First-principles data

| compound | symmetry | theory | compression modulus [GPa] | lab value |
|---|---|---|---|---|
| Sc8NiZn2 | C2/m | r2SCAN meta-GGA | 70 | - |
| Y₃AgGa₃ intermetallic | C2/m | r2SCAN meta-GGA | 76 | - |
| Ti₃GeC₂ MAX phase | - | HSE06+D3 | 216 | bulk modulus 197 GPa (powder, diamond-anvil X-ray diffraction) |
| KCl (muriate of potash) | P6₃/mmc | r2SCAN meta-GGA | 19 | KCl (Fm-3m): bulk modulus 17.5 GPa (295 K) |
| Ba₂AlNbO₆ (barium aluminum niobate) | Fm3̄m | vdW-DF2 | 148 | - |
| barium nickel germanide BaNiGe₂ | Cmcm | DFT (PBEsol) | 73 | - |
| Fe₆CoPd₃Ni₂ intermetallic | P4mm | DFT (PBEsol) | 200 | - |
| manganese antimonide Mn₅Sb | Cmmm | r2SCAN meta-GGA | 67 | - |
| Ba₂Co(BO₃)₂ | C2/m | r²SCAN+U | 70 | - |
| TiAuAl₂ intermetallic | P4/mmm | r2SCAN meta-GGA | 137 | - |
| Hf2TiNi2Pd2As4 | Pm | r2SCAN meta-GGA | 143 | - |
| Ca3ZnGe5O14 | P321 | r2SCAN meta-GGA | 104 | - |
| L12 Ni₃In | - | r2SCAN meta-GGA | 173 | - |
| Hf₃SiC | Cmcm | r2SCAN meta-GGA | 172 | - |
| AsGaCl₆ | R3̄ | DFT (PBEsol) | 33 | - |
| RuAl₄ intermetallic | Cm | r2SCAN meta-GGA | 135 | - |
| tantalum vanadium iron antimonide TaVFe₂Sb₂ | Pm | r2SCAN meta-GGA | 132 | - |
| La₂Pd₂In intermetallic | P4/mbm | r2SCAN meta-GGA | 75 | bulk modulus 48 GPa (linear compressibilities under hydrostatic pressure) |
| AgCdAlTe3 | Cm | r2SCAN meta-GGA | 44 | - |
| ZrTa3Re4 | R3m | r2SCAN meta-GGA | 266 | - |
| lanthanum zirconium sulfide La₂ZrS₅ | Pnma | r2SCAN meta-GGA | 79 | - |
| FeRhPd₂ intermetallic | P4mm | r2SCAN meta-GGA | 187 | - |
| copper silicide Cu₄Si | I4/m | r2SCAN meta-GGA | 166 | - |
| manganese iron selenide MnFeSe₂ | P4̄m2 | r²SCAN+rVV10 | 24 | - |
| 2H-tantalum(IV) selenide | P6₃/mmc | r²SCAN+rVV10 | 46 | TaSe2 (phase not stated): bulk modulus 44 GPa |
| VSb₂O₅ | Pnma | r²SCAN+U | 27 | - |
| scandium iron phosphide ScFeP | Pnma | r2SCAN meta-GGA | 133 | - |
| MnCuZnGa intermetallic | Pmmm | r2SCAN meta-GGA | 110 | - |
| Ti₂AlN MAX phase | - | vdW-DF3-opt2 | 161 | bulk modulus 169 GPa (powder, synchrotron X-ray diffraction in a diamond anvil cell to about 50 GPa) |
| Mg₃Mn₃O₄(BO₃)₂ | P1 | r²SCAN+U | 160 | - |
| Cs2RbCo(CN)6 | P21/c | r2SCAN meta-GGA | 16 | - |
| KZr₂O₂N | R3̄m | r2SCAN meta-GGA | 145 | - |